[r2SCAN] (102) Zr2O surface (space group No. 60): vacuum work function = 3.56 eV
[PBEsol] cubic cuprous nitride: E_f = 0.27 eV/atom [experimental value: formation enthalpy = 74.4 kJ/mol (D0_9, 298.15 K)]
[r2SCAN+rVV10] NpMgRbTe3 (space group No. 63): calculated smallest direct band-gap energy Eg,dir = 1.13 eV
[r2SCAN] Ta2C (ditantalum carbide) (space group No. 166): ρ_calc = 14.95 g/cm³, energy relative to the most stable decomposition products = 44 meV per atom, cohesion energy = 8.50 eV/atom, density of states at the Fermi level = 0.27 per eV per atom [experimental value: Ta2C (hexagonal): cohesive energy = 8.58 eV per atom (atomization energy from thermochemical data at 298 K); Ta2C (phase not stated): density = 15.1 g/cm³ (298 K, specific gravity relative to water)]
[r2SCAN] AgPtY4 (space group No. 216): calculated Eg (with SOC) = 0.00 eV
[r2SCAN] SnPd3Ba2 (space group No. 166): N(EF) = 0.72 per eV per atom
[r2SCAN] (110) CuPd6Zr surface (space group No. 123): E_surf = 1.83 J/m2
[r2SCAN] InTiPt2 (space group No. 59): bare plasma frequency ωpl = 3.57 eV, rms Fermi velocity ⟨v_F²⟩^(1/2) = 3.43 ×10⁵ m/s, λ × ρ0 = 14.5 ×10⁻¹⁶ Ω m², ωp,min = 3.02 eV, max. plasma freq. = 4.09 eV, ρ0λ along the best axis = 11.9 ×10⁻¹⁶ Ω m²
[r2SCAN] YCa2LiSe4 (space group No. 10): hole effective mass along [101] = 0.86 m₀, mh* (∥ b) = 0.92 m₀, hole effective mass along [10−1] = 1.0 m₀
[r2SCAN+rVV10] BiS2 (bismuth disulfide) (space group No. 12): B0 = 38 GPa [experimental value: bulk modulus = 35.5 GPa (monoclinic high-pressure phase, powder XRD in diamond anvil cell)]
[r2SCAN] Y2(CN2)3 (yttrium cyanamide) (space group No. 12): elastic tensor component C11 = 152 GPa, elastic tensor component C12 = 60.2 GPa, elastic tensor component C13 = 75.3 GPa, elastic tensor component C22 = 135 GPa, elastic tensor component C23 = 69.6 GPa, elastic tensor component C33 = 398 GPa
[r2SCAN] CuNiZr4 (space group No. 97): bulk resistivity times mean free path along the axis where the product is largest = 16.4 ×10⁻¹⁶ Ω m²
[PBEsol] W2VTa (space group No. 44): average volume per atom = 15.4 Å^3/atom
[r2SCAN+SOC] MgHfPt2Sb2 (space group I-42d) (remark: The undoped crystal's own electrons and holes change the coefficient by 10 μV/K or more up to 10¹⁹ per cm³ at 300 K, up to 10¹⁹ at 600 K and up to 10²⁰ at 900 K, and the second set's often at heavier doping and lower temperature too. Those values hang on the gap, and on giving electrons and holes the same relaxation time. HSE06 gives these bands a gap of 0.07 eV): intrinsic thermopower at 300 K = -27 μV K⁻¹, intrinsic thermopower at 600 K = 5 μV K⁻¹, intrinsic thermopower at 900 K = 30 μV K⁻¹
[r2SCAN] Be19N12S (space group P63/mmc), (10-11) surface (remark: may be polar): E_surf = 1.97 J/m2
[HSE06] CuP10 (space group No. 2): calculated Eg = 1.67 eV